NiAs-type PtSb [P63/mmc] was studied in PBEsol, where its entropy at 298.15 K equals 88.50 J/(mol K). ZrTaC2 [R-3m] was studied in PBEsol, where its entropy at 298.15 K equals 73.20 J/(mol K). hexagonal close-packed magnesium (Mg) was studied in PBEsol, where its entropy at 298.15 K equals 31.44 J/(mol K). As measured, Mg (P63/mmc) has a standard entropy of 32.68 J/(mol K) (298.15 K). Within PET-OMAD-S (machine-learned potential), BaGaSnH (barium gallium tin hydride) [P3m1] is found to have an entropy at 298.15 K of 135.92 J/(mol K). Within PBEsol, TlYTe2 [R-3m] is found to have an entropy at 298.15 K of 198.16 J/(mol K). Within LDA, aluminum hydride (AlH3) [R-3c] is found to have an entropy at 298.15 K of 30.616 J/(mol K). Experimentally, it has a standard entropy of 30 J/(mol K) (single crystal, 298 K). Within PBEsol, NbRh [P4/mmm] is found to have an entropy at 298.15 K of 69.22 J/(mol K). TaMoC2 (tantalum molybdenum carbide) [P-3m1] was studied in PET-OMAD-S (machine-learned potential), where its entropy at 298.15 K equals 73.92 J/(mol K). Within PBEsol, potassium antimonide (K3Sb) [P6_3/mmc] is found to have an entropy at 298.15 K of 204.04 J/(mol K). D022 TaNi3 [I4/mmm] was studied in PBEsol, where its entropy at 298.15 K equals 118.84 J/(mol K). Within PBEsol, lanthanum phosphate (LaPO4) [I4_1/amd] is found to have an entropy at 298.15 K of 107.82 J/(mol K). When LaPO4 (monazite, P21/c) is measured, the standard entropy is 108.7 J/(mol K) (298 K). Ru3Ni intermetallic [P-6m2] was studied in PBEsol, where its entropy at 298.15 K equals 113.56 J/(mol K). delafossite ScCuO2 [R-3m] was studied in PBEsol, where its entropy at 298.15 K equals 88.04 J/(mol K). ordered GaAs0.75Sb0.25 [P3m1] was studied in PET-OMAD-S (machine-learned potential), where its entropy at 298.15 K equals 71.10 J/(mol K). Within PBEsol, Sr2PI [R-3m] is found to have an entropy at 298.15 K of 167.76 J/(mol K). carbon dioxide-V (CO2) was studied in PET-OMAD-S (machine-learned potential), where its entropy at 298.15 K equals 20.991 J/(mol K). 3R-copper indium oxide (CuInO2) was studied in PBE, where its entropy at 298.15 K equals 99.36 J/(mol K). TiVC2 (titanium vanadium carbide) [P4/mmm] was studied in PET-OMAD-S (machine-learned potential), where its entropy at 298.15 K equals 54.60 J/(mol K). GaInP2 [P3m1] was studied in PBEsol, where its entropy at 298.15 K equals 119.08 J/(mol K). Mg3Sb2 [P-3m1] was studied in PBEsol, where its entropy at 298.15 K equals 185.55 J/(mol K). As measured, it has a standard entropy of 31.15 cal/(mol K) (α, 298 K). Within PET-OMAD-S (machine-learned potential), CaPt5 intermetallic [P6/mmm] is found to have an entropy at 298.15 K of 241.86 J/(mol K). hexagonal diamond tin (Sn) [P6_3/mmc] was studied in PBEsol, where its entropy at 298.15 K equals 44.25 J/(mol K). Experimentally, Sn (I41/amd) has a standard entropy of 51.2 J/(mol K) (298.15 K, evaluated compilation). KTlO2 (potassium thallium oxide) [R-3m] was studied in PET-OMAD-S (machine-learned potential), where its entropy at 298.15 K equals 115.92 J/(mol K). Within PBEsol, ordered Ti0.5Hf0.5C [P4/mmm] is found to have an entropy at 298.15 K of 32.62 J/(mol K). Within PET-OMAD-S (machine-learned potential), ordered Hg0.5Zn0.5S [P3m1] is found to have an entropy at 298.15 K of 74.08 J/(mol K). AlB2-type HfB2 [P6/mmm] was studied in PBEsol, where its entropy at 298.15 K equals 41.79 J/(mol K). In the lab, HfB2 (P6/mmm) shows a standard entropy of 10.2 cal/(mol K) (298 K). Within PBEsol, BePd2 [I4/mmm] is found to have an entropy at 298.15 K of 83.31 J/(mol K). KSnAs (potassium tin arsenide) [P6_3mc] was studied in PBEsol, where its entropy at 298.15 K equals 128.13 J/(mol K). BaAgAs (barium silver arsenide) [P6_3/mmc] was studied in PET-OMAD-S (machine-learned potential), where its entropy at 298.15 K equals 136.68 J/(mol K). B2NAs [P-4m2] was studied in PBEsol, where its entropy at 298.15 K equals 44.08 J/(mol K). Within PBEsol, KLuS2 [R-3m] is found to have an entropy at 298.15 K of 132.36 J/(mol K). Within PBEsol, delafossite CuAlO2 [R-3m] is found to have an entropy at 298.15 K of 65.28 J/(mol K). Experiment gives it a standard entropy of 67 J/(mol K) (298 K).